{"formula": "LaS(100)/PbS(100)", "xc": "r²SCAN+rVV10", "remark": "this method failed a lab check: work of separation", "work of separation [J/m²]": 1.12}
{"formula": "CaNi₂Sn", "sg": "R-3m", "xc": "r²SCAN", "permittivity at 633 nm (ε1)": 0.48, "permittivity at 633 nm (ε2)": 8.5}
{"formula": "C12H30N8O6Pt", "sg": "P-1", "xc": "r²SCAN+rVV10", "electron density of states mass [m_e]": 4.1, "effective density of conduction states at 300 K [per cm³]": 2.1e+20, "distance to the next conduction band [eV]": 0.43, "hole mass [m_e]": 4.2, "hole density of states mass [m_e]": 7.6, "effective density of valence states at 300 K [per cm³]": 5.2e+20}
{"formula": "TiN(100)/Bi₂OS₂(001)", "xc": "r²SCAN+rVV10", "remark": "this method failed a lab check: work of separation", "work of separation [J/m²]": 0.747}
{"formula": "inverse spinel NiFe₂O₄", "sg": "Imma", "xc": "r²SCAN", "cohesive energy [eV per atom]": 5.20}
{"formula": "CoPt₃", "sg": "C2/m", "xc": "PBEsol", "lowest optical phonon at the zone centre (negative if imaginary) [cm⁻¹]": 87.90}
{"formula": "a-InGaZnO₄", "case": "Pt-for-In substitution, avg. over sites", "xc": "HSE06", "remark": "this method missed its lab check; a learned potential made the glass", "vertical level above valence band (charge -3 to -2) [eV]": 1.83, "vertical level below conduction band (charge -3 to -2) [eV]": 0.89}
{"formula": "ZnTe", "sg": "F-43m", "xc": "r²SCAN+rVV10", "computed band gap [eV]": 1.84, "expt.": "band gap = 2.26 eV"}
{"formula": "Sr₂Ca₂BiSbO", "sg": "I4mm", "case": "300 K", "xc": "r²SCAN+rVV10", "median speed (heat carriers along the best direction) [km/s]": 2.0, "median lifetime (heat carriers along the best direction) [ps]": 14}
{"formula": "Hf₃Ni₂Zn₉", "sg": "Immm", "xc": "r²SCAN", "colour CIELAB (L*)": 77, "colour CIELAB (a*)": 4, "colour CIELAB (b*)": 4, "colour CIELAB (C*)": 6}
{"formula": "Ca4Mg2Sb3As", "sg": "Cm", "xc": "PBEsol", "elastic Debye temperature [K]": 265.3, "hole mass (harmonic mean over directions) [m_e]": 0.344}
{"formula": "ilmenite-type ZnSiO₃", "sg": "R-3", "case": "300 K", "xc": "r²SCAN", "frequency below which heat is carried (50%) [cm-1]": 82, "frequency below which heat is carried (90%) [cm-1]": 354}
{"formula": "K₂NaHgF₆", "sg": "P2₁/c", "xc": "r²SCAN", "field gradient Vzz (K) [×10²¹ V/m²]": -0.99, "field gradient's asymmetry (K)": 0.92, "quadrupole coupling size (K) [MHz]": 1.44, "highest NQR line (K) [MHz]": 0.815, "field gradient Vzz (Na) [×10²¹ V/m²]": -1.60, "field gradient's asymmetry (Na)": 0.43}
{"formula": "CuPtAsS₂", "sg": "Cmc2₁", "case": "negative charge carriers (e⁻)", "xc": "r²SCAN + SOC", "remark": "The undoped crystal's own electrons and holes change the coefficient by 10 μV/K or more up to 10²⁰ per cm³ at 300 K, up to 10²⁰ at 600 K and up to 10²¹ at 900 K, and the second set's often at heavier doping and lower temperature too. Those values hang on the overlap, and on giving electrons and holes the same relaxation time. r2SCAN can close a real gap. HSE06 gives these bands a gap of 0.43 eV", "Seebeck coefficient at 600 K (doping 1e+18 per cm³) [μV/K]": -42, "Seebeck coefficient at 600 K (doping 1e+19 per cm³) [μV/K]": -47, "Seebeck coefficient at 600 K (doping 1e+20 per cm³) [μV/K]": -90, "Seebeck coefficient at 600 K (doping 1e+21 per cm³) [μV/K]": -103}
{"formula": "ZnCd₃In₂P₂N₈", "sg": "P1", "xc": "WC", "mean electron effective mass [electron masses]": 0.21}
{"formula": "luzonite-type In₀.₂₅Ga₀.₇₅P", "sg": "P-43m", "case": "C-for-P substitution, in the growth regime where the defect forms most readily", "xc": "r²SCAN with HSE06 band edges", "formation energy with Fermi level at valence band top (charge 0) [eV]": 2.67, "formation energy with Fermi level at valence band top (charge -1) [eV]": 2.73}
{"formula": "BaIrRhP₂", "sg": "I-4m2", "case": "(100)-oriented surface, 3.9 Å thick", "xc": "r²SCAN", "density of states within about 0.2 eV of the Fermi level [states/eV per atom]": 1.017}
{"formula": "ScCu4Sn", "sg": "F-43m", "xc": "r²SCAN", "remark": "elastically unstable", "density [g/cm³]": 7.95}
{"formula": "Fm-3m Mg2Sn(111) on R-3m RbNdS2(0001)", "xc": "r²SCAN+rVV10 with HSE06 band edges", "remark": "4f levels left out", "valence offset (film less substrate) [eV]": 0.15, "conduction offset (film less substrate) [eV]": -2.89}
{"formula": "Ca2Bi2Se5", "sg": "P-3m1", "case": "at 600 K", "xc": "r²SCAN+rVV10", "lattice thermal conductivity (a) [W/(m K)]": 1.6, "lattice thermal conductivity (b) [W/(m K)]": 1.6}
{"formula": "Cu₂(PO₄)F", "sg": "C2/c", "xc": "r²SCAN", "rms displacement at 298 K (Cu, a) [Å]": 0.080, "rms displacement at 298 K (Cu, b) [Å]": 0.109, "rms displacement at 298 K (Cu, c) [Å]": 0.084, "rms displacement at 298 K (P, a) [Å]": 0.065, "rms displacement at 298 K (P, b) [Å]": 0.063, "rms displacement at 298 K (P, c) [Å]": 0.065}
{"formula": "Eu₂BN₂Br", "sg": "R-3m", "xc": "r²SCAN", "site moments (Eu) [μB]": 6.70, "site moments (N) [μB]": -0.03}
{"formula": "W2GaC", "sg": "P63/mmc", "case": "at 6 GPa", "xc": "revTPSS", "density of states within about 0.2 eV of the Fermi level [states/eV per atom]": 0.545}
{"formula": "ordered V₂Ga₂.₅Al₀.₅", "sg": "P4/m", "xc": "r²SCAN", "log moment slope with log volume": 3.40, "hydrostatic bulk modulus [GPa]": 123}
{"formula": "Cd₃In₂S₆", "sg": "R3", "xc": "r²SCAN+rVV10", "bulk modulus [GPa]": 37}
{"formula": "La₅Y₃O₁₂", "sg": "I2₁2₁2₁", "case": "600 K", "xc": "r²SCAN", "lattice thermal conductivity (a) [W/(m K)]": 3.0, "lattice thermal conductivity (b) [W/(m K)]": 3.0, "lattice thermal conductivity (c) [W/(m K)]": 2.9}
{"formula": "film of Sb(0001) on LaSeF(0001)", "xc": "r²SCAN+rVV10 with HSE06 band edges", "remark": "this method failed a lab check: a barrier's change between two metals on one substrate", "electron barrier [eV]": -0.06, "hole barrier [eV]": 2.51}
{"formula": "Th₃N₄", "sg": "R-3m", "xc": "r²SCAN", "computed band gap [eV]": 1.78, "expt.": "band gap = 1.7 eV"}
{"formula": "HfNbF₆", "sg": "Fm-3m", "xc": "SevenNet-l3i5 (machine-learned potential)", "lowest optical phonon at the zone centre (negative if imaginary) [cm⁻¹]": 35.48}
{"formula": "YCoF₅", "sg": "C2/c", "xc": "HSE06", "lattice constant a [Å]": 8.974, "lattice constant b [Å]": 6.682, "lattice constant c [Å]": 7.526, "density [g/cm³]": 3.917, "mean distance to the nearest neighbour [Å]": 2.049, "β of the conventional cell [°]": 114.2}
{"formula": "Y2Ni", "sg": "Cmc21", "xc": "r²SCAN", "mean Bader charge (Y) [e]": 1.13, "mean Bader charge (Ni) [e]": -2.26}
{"formula": "HfTaFe6", "sg": "P-6m2", "case": "(10-10) surface", "xc": "r²SCAN", "surface energy [J/m²]": 2.55}